{"formula": "CdAg2GeS4(010) surface", "sg": "Pmn21", "xc": "DD-RSH-CAM, as a correction to r2SCAN+rVV10", "surface ionization energy (IE) calculated with the DD-RSH-CAM hybrid functional [eV]": 6.43, "surface electron affinity χ calculated with DD-RSH-CAM [eV]": 4.05}
{"formula": "InBi3Se6", "sg": "P21/m", "xc": "r2SCAN+rVV10 shifted to the HSE06 gap", "theoretical optical absorption onset relative to E_g [eV]": 0.39, "photon energy at which the direct absorption coefficient reaches 10 μm⁻¹ [eV]": 2.16, "α at 589 nm (direct transitions only) [per μm]": 7.8, "ideal solar cell efficiency for a 0.5 μm thick absorber with direct absorption only [%]": 22.4}
{"formula": "Pt3Ca2O8", "sg": "R-3m", "case": "Pt antisite on the Ca site (Pt_Ca)", "xc": "r2SCAN with HSE06 band edges", "remark": "further charges may be stable", "unpaired-spin count for q = 0": 0.00, "unpaired-spin count for q = -2": 2}
{"formula": "ordered In0.25Sc0.25Al0.5N", "sg": "P3m1", "xc": "AK13", "m_e* [m_0]": 0.43}
{"formula": "Cu2Cd0.25Mn0.75SnS4", "sg": "I-42m", "case": "statistically disordered mixed crystal", "xc": "r2SCAN", "formation energy [eV/atom]": -0.58}
{"formula": "monolayer MoS2 on Zn(10-10)", "xc": "r2SCAN+rVV10", "VL shift on addition of the two-dimensional layer [eV]": 0.318}
{"formula": "Ru3ErBa4O12", "sg": "Cm", "xc": "r2SCAN", "M_tot (excl. 4f) [μB per formula unit]": 0.00}
{"formula": "Tl4O3", "sg": "P21/m", "xc": "r2SCAN+rVV10", "bulk modulus divided by modulus of rigidity": 1.91, "P-wave velocity V_P [km s⁻¹]": 2.27, "transverse elastic wave velocity v_t [km s⁻¹]": 1.26, "mean sound velocity v_m [km s⁻¹]": 1.40, "Debye temperature T_D [K]": 156, "κ_ph,min [W/(m K)]": 0.37}
{"formula": "Ge2TeSe", "sg": "Pm", "case": "at 300 K", "xc": "r2SCAN+rVV10", "lattice contribution to the thermal conductivity parallel to a [W/(m K)]": 2.0, "lattice thermal conductivity along the b axis [W/(m K)]": 3.8, "κ_L along c [W/(m K)]": 2.1, "experiment": "Ge2TeSe (alloy, R3m): thermal conductivity 1 W/(m K) (300 K, less the electrons' part)"}
{"formula": "In3Zr5Sc", "sg": "P63/mcm", "xc": "r2SCAN", "net magnetization [μ_B/atom]": 0.13}
{"formula": "Pd3Ca2Ge", "sg": "R-3m", "xc": "r2SCAN", "vibrational free energy F_vib at T = 50 K [meV atom⁻¹]": 25, "vibrational free energy F_vib at T = 100 K [meV atom⁻¹]": 21, "vibrational free energy F_vib at T = 200 K [meV atom⁻¹]": -2, "vibrational free energy F_vib at T = 298 K [meV atom⁻¹]": -35, "vibrational free energy F_vib at T = 600 K [meV atom⁻¹]": -182, "vibrational free energy F_vib at T = 1000 K [meV atom⁻¹]": -436}
{"formula": "Zn7Cu4La3", "sg": "C2/m", "xc": "r2SCAN", "elastic constant C46 [GPa]": -4.8}